First-principles data

Compound & Space group & Functional & Result & lab value \\
\hline
NbPd₂ & Immm & r2SCAN meta-GGA & isochoric heat capacity (50 K) 21.6 J/(mol K); isochoric heat capacity (100 K) 50.7 J/(mol K); isochoric heat capacity (200 K) 67.5 J/(mol K); isochoric heat capacity (298 K) 71.4 J/(mol K); isochoric heat capacity (600 K) 74.1 J/(mol K); isochoric heat capacity (1000 K) 74.4 J/(mol K) & - \\
Ga4BiAs3 & Amm2 & r2SCAN+rVV10 & volume at 300 K 24.80 Å³/atom; density at 300 K 5.96 g/cm³; static bulk modulus 64 GPa; bulk modulus at 0 K 63 GPa; bulk modulus at 300 K 62 GPa; heat capacity at constant pressure at 300 K 188.8 J/(mol K) & - \\
Y₃Ru₂Sn₇ & Cmmm & r2SCAN meta-GGA & energy above hull 95 meV/atom; cohesive energy 4.44 eV/atom; states at Fermi level 0.56 per eV per atom; unenhanced Sommerfeld coefficient 15.8 mJ/(mol K²); density 7.41 g/cm³; formation energy with spin-orbit coupling -0.458 eV/atom & - \\
RhZnGa2 & Cmcm & r2SCAN meta-GGA & energy above hull 53 meV/atom; cohesive energy 3.54 eV/atom; states at Fermi level 0.42 per eV per atom; unenhanced Sommerfeld coefficient 4.00 mJ/(mol K²); density 8.53 g/cm³ & - \\
Sb2As3Se9 & P21/c & r2SCAN+rVV10, harmonic, at constant volume & harmonic heat capacity at 298 K by r2SCAN 333 J/(mol K) & - \\
Y3GaO6 & R3 & PET-OMAD-S (machine-learned potential) & mean linear thermal expansion coefficient at 300 K 7.816 10⁻⁶/K; mean Grüneisen parameter at 300 K 1.238; heat capacity at constant pressure at 300 K 205.4 J/(mol K); entropy at 298.15 K 210.6 J/(mol K) & Y3GaO6 (Cmc21): linear thermal expansion coefficient 10.7 10⁻⁶/K (polycrystal, 69.98% dense, 295 to 1273 K, dilatometry) \\
Ag₈InGa₄ & C2/m & r2SCAN meta-GGA & energy above hull 58 meV/atom; cohesive energy 2.79 eV/atom; states at Fermi level 0.32 per eV per atom; unenhanced Sommerfeld coefficient 9.8 mJ/(mol K²); density 9.20 g/cm³ & - \\
CuNiF₅ & P-1 & r2SCAN meta-GGA & energy above hull 51 meV/atom; cohesive energy 3.71 eV/atom; states at Fermi level 0.16 per eV per atom; unenhanced Sommerfeld coefficient 2.59 mJ/(mol K²); density 4.40 g/cm³ & - \\